{"formula": "wurtzite ZnTe", "sg": "P6_3mc", "case": "+0.8% uniaxial strain parallel to [0001]", "xc": "GLLB-SC", "calculated bandgap energy [eV]": 2.10, "measured": "ZnTe (P63mc): band gap = 2.3 eV (nanostructure, micro-photoluminescence of single nanowires at room temperature)"}
{"formula": "NaMnSb", "sg": "P4/nmm", "xc": "HSE06", "calculated bandgap energy [eV]": 1.28}
{"formula": "AlInCdTe4", "sg": "I-4", "xc": "GW (G₀W₀@r²SCAN)", "calculated bandgap energy [eV]": 2.45}
{"formula": "PtSn2", "sg": "Fm-3m", "case": "on the lattice of PtAl2", "xc": "PBEsol", "calculated bandgap energy [eV]": 0.00}
{"formula": "rock-salt NaCl", "sg": "Fm-3m", "xc": "PBE", "calculated bandgap energy [eV]": 4.91, "measured": "band gap = 8.5 eV (NaCl structure, approximate value)"}
{"formula": "NbLa3S6", "sg": "R-3c", "xc": "r²SCAN+rVV10", "calculated bandgap energy [eV]": 0.00}
{"formula": "HoHBr2", "sg": "P6_3/mmc", "xc": "HSE06", "remark": "4f levels left out", "calculated bandgap energy [eV]": 4.63}
{"formula": "NiK2S2", "sg": "Ibam", "xc": "HSE06", "calculated bandgap energy [eV]": 2.46}
{"formula": "Ag3SbPo4", "sg": "I-42m", "xc": "r²SCAN", "calculated bandgap energy [eV]": 0.00}
{"formula": "NbSrO2N", "sg": "I4cm", "xc": "HSE06", "calculated bandgap energy [eV]": 2.74, "measured": "NbSrO2N (alloy, I4/mcm): band gap = 1.9 eV (optical absorption edge)"}
{"formula": "NiSiSe", "sg": "Pca2_1", "xc": "r²SCAN+rVV10", "calculated bandgap energy [eV]": 0.22}
{"formula": "BiClF8", "sg": "Cmcm", "xc": "HSE06", "calculated bandgap energy [eV]": 4.23}
{"formula": "AuCa2Sb", "sg": "Fm-3m", "xc": "r²SCAN", "calculated bandgap energy [eV]": 0.52}
{"formula": "GeBiSbSe4", "case": "ultrathin sheet", "xc": "r²SCAN", "calculated bandgap energy [eV]": 0.19}
{"formula": "lorandite (TlAsS2)", "xc": "HSE06", "calculated bandgap energy [eV]": 2.18, "measured": "band gap = 1.8 eV (lorandite)"}
{"formula": "PdLi4H2F2", "sg": "I4/mmm", "xc": "r²SCAN", "calculated bandgap energy [eV]": 0.00}
{"formula": "anticotunnite Cs2Se", "xc": "HSE06", "calculated bandgap energy [eV]": 2.89}
{"formula": "TlF-II", "xc": "optB86b-vdW", "calculated bandgap energy [eV]": 2.96}
{"formula": "CdPO3", "sg": "P-31m", "xc": "HSE06", "calculated bandgap energy [eV]": 2.53}
{"formula": "NbZr3C4", "sg": "Pm-3m", "xc": "PBE", "calculated bandgap energy [eV]": 0.00}
{"formula": "Sb2S3", "sg": "R-3m", "case": "sheet, 2 layers", "xc": "r²SCAN+D4", "calculated bandgap energy [eV]": 0.77, "measured": "bulk Sb2S3 (antimonite, Pnma): band gap = 1.7 eV"}
{"formula": "Ta3Ni3BP2", "sg": "P-62m", "xc": "r²SCAN", "calculated bandgap energy [eV]": 0.00}
{"formula": "Sc2AlN3", "sg": "I4/mmm", "case": "+4.5% uniaxial strain along [001]", "xc": "PBEsol", "calculated bandgap energy [eV]": 0.26}
{"formula": "cubic antiperovskite AgMn3N", "xc": "r²SCAN", "calculated bandgap energy [eV]": 0.00}
{"formula": "ZnPtPdLi", "sg": "F-43m", "xc": "r²SCAN", "calculated bandgap energy [eV]": 0.00}
{"formula": "wurtzite BeS", "sg": "P63mc", "xc": "an optimally tuned hybrid", "calculated bandgap energy [eV]": 5.41, "measured": "BeS (F-43m): band gap = 5.5 eV"}
{"formula": "tavorite LiCoSO4F", "xc": "r²SCAN", "calculated bandgap energy [eV]": 1.70}
{"formula": "WNb", "sg": "Pm-3m", "case": "superlattice with 1/1 periodicity", "xc": "LDA", "calculated bandgap energy [eV]": 0.00}
{"formula": "YCuSi", "sg": "P63/mmc", "xc": "PBEsol", "calculated bandgap energy [eV]": 0.00}
{"formula": "TaHfLuO6", "sg": "Pc", "xc": "HSE06", "calculated bandgap energy [eV]": 5.51}
{"formula": "CrCuS2", "sg": "R3m", "case": "+3% isotropic strain within the (0001) plane", "xc": "HSE06", "calculated bandgap energy [eV]": 1.10, "measured": "CrCuS2 (R3m): band gap = 0.83 eV (nanostructure, UV-vis-NIR absorption)"}
{"formula": "YAgTe2", "sg": "P-42_1m", "xc": "HSE06", "calculated bandgap energy [eV]": 1.45}